1. Fe₃Pd₁₃ intermetallic in P4/mmm: DFT (r2SCAN) net magnetic moment μ 0.9 Bohr magnetons per atom
2. Rb₂LiCaF₆ (rubidium lithium calcium fluoride) in P4/mmm: DFT (r2SCAN) net magnetic moment μ 0.1 Bohr magnetons per atom
3. ScRuCo₂C (scandium ruthenium cobalt carbide) in P4/mmm: DFT (PBEsol) net magnetic moment μ 0.2 Bohr magnetons per atom
4. Sc2In in P63/mmc: DFT (r2SCAN) (remark: the magnetic order is undecided) net magnetic moment μ 0.3 Bohr magnetons per atom
5. Ag₂MgGeS₄ in I4̄: r²SCAN+rVV10 net magnetic moment μ 0.0 Bohr magnetons per atom
6. Na₃Mn₂ScSe₆ (sodium manganese scandium selenide) in C2/m: DFT (r2SCAN) net magnetic moment μ 0.7 Bohr magnetons per atom
7. trigonal Bi₂Ge₂Te₅: rev-vdW-DF2 net magnetic moment μ 0.0 Bohr magnetons per atom
8. Mn5Ge3 in Im-3m: optB86b-vdW+SOC net magnetic moment μ 0.6 Bohr magnetons per atom; vs experiment: Mn5Ge3 (P63/mcm): net moment = 1.62 μB/atom (on a bulk sample)
9. Sc4Pd2In5 in P2/m: DFT (r2SCAN) net magnetic moment μ 0.0 Bohr magnetons per atom
10. MgTi₃Cu₄ intermetallic in R3̄m: PBEsol+SOC net magnetic moment μ 0.2 Bohr magnetons per atom
11. CoBe₄ intermetallic in I4/m: OFR2 net magnetic moment μ 0.0 Bohr magnetons per atom
12. ZrTiPbO₂ (zirconium titanium lead oxide) in Cmcm: DFT (LDA) net magnetic moment μ 0.0 Bohr magnetons per atom
13. Sr₄La₁₂Ni₁₆Sn₂₉Sb₃ in Cmm2: DFT (PBEsol) net magnetic moment μ 0.0 Bohr magnetons per atom
14. Pd₁₂Pt₃Cu intermetallic in P4/mmm: DFT (r2SCAN) net magnetic moment μ 0.3 Bohr magnetons per atom
15. Mg₈Hg₃NbTe₁₂ (magnesium mercury niobium telluride) in P1: r²SCAN+rVV10 net magnetic moment μ 0.0 Bohr magnetons per atom
16. La4AuSn in P21/m: DFT (r2SCAN) net magnetic moment μ 0.0 Bohr magnetons per atom